With r²SCAN, we obtain for the scandium zinc boride Sc₂ZnB₆ (space group Pbam) an average interband ε₂ between 800 and 2500 nm of 26. Calculations on the copper gold germanide CuAuGe (space group P4/nmm) with r²SCAN yield a density of states at the Fermi level with spin-orbit coupling of 0.34 per eV per atom. With GGA-PBEsol, we obtain for the (10-10) surface of Rh5Co (space group P-3m1) (4.6 Å film) a surface energy σ of 2.73 J/m^2. Calculations on C₉H₈OS (space group P2₁2₁2₁) with r2SCAN+rVV10 yield a Bader partial charge averaged over O sites of -1.34 e and a Bader partial charge averaged over S sites of 1.33 e. Calculations on the hafnium copper germanide Hf₂CuGe₄ (space group Cmcm) with r²SCAN yield a per-atom electron population of the occupied Hf(5d) states of 3.3, a normalized first moment of the occupied Hf 5d projected density of states about EF of -2.85 eV, a per-atom electron population of the occupied Cu(3d) states of 9.7, a normalized first moment of the occupied Cu 3d projected density of states about EF of -3.42 eV, a per-atom electron population of the occupied Ge(4s) states of 1.3 and a normalized first moment of the occupied Ge 4s projected density of states about EF of -8.96 eV. With r²SCAN, we obtain for MgZnF4 (space group Pnc2) an E_hull of 6 meV atom⁻¹, an E_coh per atom of 4.32 eV/atom and a crystallographic density Dx of 4.16 g cm⁻³. With MEAM (force field), we obtain for the Mn-Ni compound MnNi₇ (space group Fm3̄m) (-1.5% equibiaxial strain in (001)) an energy relative to the unstrained structure of 3.688 meV atom⁻¹ and a mean in-plane stress σ∥ (positive = tensile) of -3.652 GPa. Calculations on amorphous Zr–Nb–Hf–O (12 at.% Zr, 10.4 at.% Nb, 9.2 at.% Hf and 68.4 at.% O) with r2SCAN+rVV10 (remark: a learned potential made the glass) yield an isochoric specific heat capacity from harmonic phonons at 500 K of 0.462 kJ/(kg K) and an isochoric specific heat capacity from harmonic phonons at 600 K of 0.478 kJ/(kg K). Calculations on Ba5Nb4O15 (space group P-3m1) with revTPSS yield a theoretical Eg^dir of 2.83 eV. As measured, it has a smallest direct gap of 3.9 eV (powder, diffuse reflectance). With r2SCAN+rVV10 shifted to the HSE06 gap, we obtain for C₇H₁₈Br₂N₄OPdS (space group P1̄) a direct optical absorption onset E_onset at 1 μm⁻¹ of 4.18 eV, a theoretical absorption onset relative to the band gap of 0.02 eV, a direct optical absorption onset E_onset at 10 μm⁻¹ of 4.35 eV, an absorption coefficient at 589 nm from direct transitions of 0.00 per μm and a theoretical maximum power conversion efficiency of a 0.5 μm thick solar cell from direct absorption of 0.0 %. With r2SCAN+rVV10, we obtain for the cesium potassium hydride Cs₅KH₆ (space group C2/m) an E_hull of 15 meV atom⁻¹, an E_coh per atom of 1.86 eV/atom and a crystallographic density Dx of 3.33 g cm⁻³. Calculations on the uranium iridium silicide UIr₂Si₂ (space group P4/nmm) with rVV10 (remark: not the ground state) yield a density of states within about 0.2 eV of the Fermi energy of 1.323 states/eV per atom, a spin polarization near the Fermi level of 64.84 % and a max. atomic spin moment ms of 1.213 μB. When it is measured, the ordered moment is 0.1 μB (for U, neutron diffraction). With r²SCAN, we obtain for the Sc-Ni compound ScNi₂ (space group Fd3̄m) a crystallographic density Dx of 6.71 g cm⁻³, an energy above the convex hull of competing phases of -65 meV atom⁻¹, an E_coh per atom of 4.93 eV/atom and a density of states at the Fermi level of 0.63 per eV per atom. Calculations on Li₂O₆PoPt (space group Pnn2) with r2SCAN shifted to the HSE06 gap yield a refractive index along the a axis at 589 nm of 2.62, an index of refraction along b at a wavelength of 589 nm of 3.56 and an index of refraction along c at a wavelength of 589 nm of 3.05. Calculations on interstitial H in BaInI2F (space group P4/nmm) with the study of a defect (r2SCAN, against HSE06's band edges) yield a formation energy of the defect with the Fermi level at mid-gap, under growth conditions that favour it of 1.38 eV. With r2SCAN+D3(BJ), we obtain for ZrTa2S2Se4 (space group P3m1) a V/N of 22.9 Å3/atom.